First-principles data

Compound  Symmetry  System  Theory  Result  measured
Bi2ZnTiO6  Amm2  -  r2SCAN  me* 0.50 m_0  -
wurtzite-derived Mg2PN3  -  -  GW (G0W0 from r2SCAN)  calculated maximum bandgap in the neighbourhood of the Fermi energy 5.502 eV; calculated energy gap between occupied and unoccupied states 5.502 eV  band gap 5.0 eV (powder, diffuse reflectance)
La3SbI3  I4_132, cubic  -  r2SCAN+rVV10  bulk modulus 32 GPa  -
MgCu2SiSe4  Pmn2_1, orthorhombic  substitutional C impurity at the Si site, substitution level 1/4  HSE06  calculated maximum bandgap in the neighbourhood of the Fermi energy 1.926 eV; calculated energy gap between occupied and unoccupied states 1.926 eV  -